DFT results

With r2SCAN, we obtain for Mo2Nb3Ti2 (#12) a heat of formation of -0.03 eV atom⁻¹.
Experiment gives ZnWO4 (sanmartinite, P2/c) a formation enthalpy of -294.6 kcal/mol, or -2.129 eV/atom (298 K). With HSE06, we obtain for zinc tungsten oxide (#88) a heat of formation of -1.83 eV atom⁻¹.
Calculations on Sr3CaI8 (R-3m) with HSE06 yield a theoretical single-layer band gap of 5.09 eV.
With r²SCAN+rVV10, we obtain for As2Cs2KLu (#72) an effective electron mass in the c direction of 0.29 mₑ, an electron effective mass along a of 0.31 mₑ and a me*[010] of 0.39 mₑ.
Calculations on NaScTe2 (#166) with PBEsol+U yield a cell volume per atom of 28.1 A^3/atom.
Calculations on CeCl6KRb (#163) with r²SCAN+rVV10 yield an energy above the hull (EAH) of 40 meV/atom, a cohesive energy of 3.87 eV atom⁻¹ and a ρ_calc of 2.53 g/cm3.
Calculations on La2O6SrTi (#148) with PBEsol yield a lowest optical phonon frequency at Γ (imaginary shown as negative) of 111.0 cm^-1, a one-third of the trace of the high-frequency dielectric tensor of 5.063, a n∞ (orientational average) of 2.250 and a birefringence Δn (ne − no) of -0.020.
In experiments on BaZrO3 (Pm-3m), the formation enthalpy is -1780 kJ/mol (298 K, Barin's thermochemical tables). With PBE, we obtain for cubic barium zirconium oxide (#221) a heat of formation of -3.29 eV atom⁻¹.
Calculations on PtZn on GaN(0001) with r²SCAN with HSE06 band edges (remark: this method failed its lab check) yield a Schottky barrier to the conduction band of 1.55 eV and a Schottky barrier to the valence band of 1.60 eV.
Calculations on V(Ba) in tetragonal perovskite barium titanium oxide (growth conditions giving the lowest defect formation energy) with r²SCAN with HSE06 band edges (remark: By its imaginary polar vibration the perfect crystal would distort at 0 K, and these numbers are for the undistorted form) yield a defect formation energy at the valence band maximum (q = +2) of 2.71 eV, a defect formation energy at the valence band maximum (q = +1) of 3.19 eV and a defect formation energy at the valence band maximum (q = -2) of 4.77 eV.
With the study of a defect in DD-RSH-CAM (on r²SCAN+rVV10's structures), we obtain for Na(i) in As16S17 (#1) a DD-RSH-CAM donor transition level below the conduction band minimum of 0.73 eV, a DD-RSH-CAM acceptor transition level of the defect relative to the valence band maximum of 2.29 eV and a DD-RSH-CAM depth of the defect's deepest level from the nearer band edge of 0.73 eV.
Calculations on InSiTe3 (C2/m) (at 600 K) with r²SCAN+rVV10 yield a 50% quantile of the κL-weighted phonon frequency distribution of 26 cm^-1 and a 90% quantile of the κL-weighted phonon frequency distribution of 57 cm^-1.
Calculations on N on O's site in rutile GeO2 (P42/mnm) (in the growth that favours it most) with r²SCAN with HSE06 band edges yield a defect formation energy at the valence band maximum (q = +1) of 2.42 eV, a defect formation energy at the valence band maximum (q = 0) of 2.58 eV and a defect formation energy at the valence band maximum (q = -1) of 4.99 eV.
Calculations on Y8CTe3S3 (R-3m) with r²SCAN+rVV10 yield an Y 4d projected DOS at the Fermi level (states/eV per Y atom) of 0.74, a C 2p projected DOS at the Fermi level (states/eV per C atom) of 0.043, a Te 5s projected DOS at the Fermi level (states/eV per Te atom) of 0.007, a Te 5p projected DOS at the Fermi level (states/eV per Te atom) of 0.070 and a S 3p projected DOS at the Fermi level (states/eV per S atom) of 0.057.
Calculations on AlCrW (#156) with r2SCAN yield a solar absorptance αs (opaque) of 42 %, a VLT (10 nm film) of 13 %, a hyperbolic bandwidth of 0.00 eV and an average interband ε₂ between 800 and 2500 nm of 29.
With r2SCAN, we obtain for Li2Nb4O11 (C2/c) a bulk modulus B of 148 GPa.